Laboratory data

Q: What unit-cell volume has been measured for Ni2P (hP9, P-62m, 9 atoms per cell)?
A: 101 Å³.

Q: What unit-cell volume has been measured for LaVO4 (I41/amd, 24 atoms per cell, powder)?
A: 364 Å³.

Q: What unit-cell volume has been measured for Sm2Be2GeO7 (P-421m, Z = 2, diffraction)?
A: 275 Å³.

Task: give the experimental result for Ca2Nb2O6F (pyrochlore, Fd-3m, Z = 8).
Answer: unit-cell volume 1110 Å³

Task: give the experimental result for CuSeO3 (P21/c, Z = 8, diffraction).
Answer: unit-cell volume 534 Å³

Q: What unit-cell volume has been measured for Be (hcp, P63/mmc, 2 atoms per cell, single crystal, 293 K, 99.0% Be, X-ray diffraction)?
A: 16 Å³.

Task: give the experimental result for Ta3Be2 (U3Si2 type, P4/mbm, Z = 2).
Answer: unit-cell volume 140 Å³

Q: What unit-cell volume has been measured for PuNi5 (CaZn5 type, P6/mmm, 6 atoms per cell)?
A: 82 Å³.

Task: give the experimental result for Lu2Fe3O7 (hexagonal layered, P63/mmc, Z = 2, ceramic, powder X-ray diffraction).
Answer: unit-cell volume 294 Å³

Q: What unit-cell volume has been measured for KBiF6 (P-4c2, Z = 2, diffraction)?
A: 277 Å³.

Task: give the experimental result for TaIr3 (Pm-3m, Z = 1, diffraction).
Answer: unit-cell volume 59 Å³

Task: give the experimental result for Al3Ti (DO22, I4/mmm, 8 atoms per cell, powder diffraction).
Answer: unit-cell volume 128 Å³